With DD-RSH-CAM, we obtain for orthorhombic hafnium(IV) selenide (space group Pca2$_1$) a theoretical minimum direct band gap of 1.698 eV. When HfSe2 (1T, P-3m1) is measured, the smallest direct gap is 2.02 eV (reflectivity). With PBEsol, we obtain for Ca3CdO4 (space group Pmmm) (-0.5% biaxial strain in the (001) plane) a theoretical minimum direct band gap of 2.704 eV. With PBEsol, we obtain for tetragonal Rb$_3$NbO$_8$ (space group I-42m) a theoretical minimum direct band gap of 2.966 eV. Calculations on PoCl (space group C2/m) (+0.75% biaxial strain in the (001) plane) with HSE06+D3(BJ) yield a theoretical minimum direct band gap of 1.011 eV. With HSE06, we obtain for Li2O (space group Pnma) a theoretical minimum direct band gap of 7.543 eV. Calculations on CdHgTe2 (space group Pnma) with HSE06 yield a theoretical minimum direct band gap of 1.029 eV. Calculations on cubic InAl$_3$As$_4$ (space group P-43m) with BEEF-vdW yield a theoretical minimum direct band gap of 1.159 eV. With PBEsol, we obtain for monoclinic Y$_4$Se$_3$STe$_2$ (space group C2) a theoretical minimum direct band gap of 1.594 eV. Calculations on rhombohedral GST-124 (space group R3m) (biaxially strained by -2% in the (0001) plane) with HSE12s yield a theoretical minimum direct band gap of 0.369 eV. With HSE06, we obtain for rhombohedral Sr$_2$AuO$_2$Cl (space group R-3m) a theoretical minimum direct band gap of 3.816 eV. Calculations on CuSnSbSe3 (space group P21/m) with HISS yield a theoretical minimum direct band gap of 0.963 eV and a directionally averaged hole effective mass (harmonic mean) of 0.325 m0. Calculations on Al3NPAs (space group Imm2) (+1% uniaxial strain along [010], other dimensions held) with r2SCAN0 yield a theoretical minimum direct band gap of 2.123 eV. Calculations on orthorhombic In$_2$Al$_2$P$_3$As (space group Amm2) with r²SCAN yield a theoretical minimum direct band gap of 1.879 eV. Calculations on triclinic HgBe$_2$Zn$_2$STe$_4$ (space group P1) with B1WC yield a theoretical minimum direct band gap of 2.386 eV. Calculations on rhombohedral SrMg$_2$Bi$_2$O$_8$ (space group R-3) with HSE06 yield a theoretical minimum direct band gap of 2.534 eV. With HSE06, we obtain for rhombohedral CsRb$_2$BiF$_6$ (space group R3) (biaxially strained by +1% in the (0001) plane) a theoretical minimum direct band gap of 6.218 eV, a strain-induced change in total energy of 0.652 meV atom⁻¹ and an average in-plane stress (σ$_{xx}$ + σ$_{yy}$)/2 (tensile > 0) of 0.438 GPa.